Computed values

Task: estimate the rev-vdW-DF2 result for MgAl2Se4 (space group R-3m).
Answer: volume 24 Å³ per atom

Task: estimate the HSE06 hybrid DFT result for K3ZnF6 (space group P-1).
Answer: volume 17 Å³ per atom

Q: What does r2SCAN meta-GGA give for ZnPbF6 (space group R-3)?
A: The volume is 11 Å³ per atom.

Task: estimate the r2SCAN meta-GGA result for ScHf3N5 (space group Cm).
Answer: volume 13 Å³ per atom

Q: What does r2SCAN+U give for K2Hg3NiO6 (space group R-3)?
A: The volume is 17 Å³ per atom.

Q: What does r2SCAN meta-GGA give for Ti2MnNiRh2Al2 (space group P-4m2)?
A: The volume is 13 Å³ per atom.

Task: estimate the r2SCAN meta-GGA result for Cd5Te4S (space group R3m).
Answer: volume 33 Å³ per atom

Task: estimate the EAM (force field) result for Ag5Au (space group Pmmm).
Answer: volume 17 Å³ per atom

Q: What does DFT (PBEsol) give for AgCdSbS4 (space group P1)?
A: The volume is 25 Å³ per atom.

Task: estimate the PBE+D3 result for ErPO4 (space group I41/amd).
Answer: volume 12 Å³ per atom
Experimentally, it has a volume of 11.73 Å³/atom (diffraction).

Task: estimate the PET-OMat-S (machine-learned potential) result for Zr2P2TeSe (space group Imm2).
Answer: volume 21 Å³ per atom

Task: estimate the r2SCAN meta-GGA result for MgIn2SnO6 (space group R3).
Answer: volume 12 Å³ per atom

Q: What does PBE0 give for Pb3SeTe2 (space group P-3m1)?
A: The volume is 33 Å³ per atom.

Q: What does PET-OMAD-S (machine-learned potential) give for TaWMo2Ge4Si4 (space group Imm2)?
A: The volume is 14 Å³ per atom.

Q: What does r2SCAN meta-GGA give for YCrGe3 (space group P63/mmc)?
A: The volume is 18 Å³ per atom.

Task: estimate the r2SCAN meta-GGA result for Ra3Si6O12N2 (space group P-3).
Answer: volume 14 Å³ per atom

Task: estimate the r2SCAN meta-GGA result for Ta(BF4)F4 (space group C2/m).
Answer: volume 16 Å³ per atom

Q: What does r2SCAN meta-GGA give for Be4BN2 (space group P-3m1)?
A: The volume is 7 Å³ per atom.

Q: What does r2SCAN meta-GGA give for Ba10As2Se7 (space group P21/c)?
A: The volume is 38 Å³ per atom.

Q: What does HSE06 hybrid DFT give for Ga4Pb (space group I4/m)?
A: The volume is 21 Å³ per atom.

Q: What does r2SCAN meta-GGA give for KMnS2 (space group C2/c)?
A: The volume is 27 Å³ per atom.

Task: estimate the r2SCAN+rVV10 result for BeIn2I4 (space group P21).
Answer: volume 36 Å³ per atom

Task: estimate the rVV10 result for Ge3Bi2SeTe5 (space group R3m).
Answer: volume 31 Å³ per atom

Q: What does r2SCAN meta-GGA give for KLiBeS2 (space group I-4m2)?
A: The volume is 18 Å³ per atom.

Task: estimate the r2SCAN meta-GGA result for Ta2BeB2 (space group P4/mbm).
Answer: volume 11 Å³ per atom

Task: estimate the r2SCAN meta-GGA result for La3ZnO6 (space group Cmc21).
Answer: volume 16 Å³ per atom

Task: estimate the PET-MAD-S 1.6 (machine-learned potential) result for LaTlInAsSe4 (space group P2/m).
Answer: volume 29 Å³ per atom

Q: What does r2SCAN meta-GGA give for SrCd3O4 (space group Imm2)?
A: The volume is 16 Å³ per atom.

Task: estimate the r2SCAN meta-GGA result for La3CI6 (space group P-1).
Answer: volume 41 Å³ per atom

Task: estimate the PET-MAD-S 1.6 (machine-learned potential) result for Ga2AsPSe6Te2 (space group P1) (remark: doubtful: it relaxed to a cell whose proportions differ from the given one's by over 8%).
Answer: volume 29 Å³ per atom

Q: What does r2SCAN meta-GGA give for K2CdNpO6 (space group Fm-3m)?
A: The volume is 15 Å³ per atom.

Task: estimate the r2SCAN+rVV10 result for Zr4SiC2 (space group Cmcm).
Answer: volume 16 Å³ per atom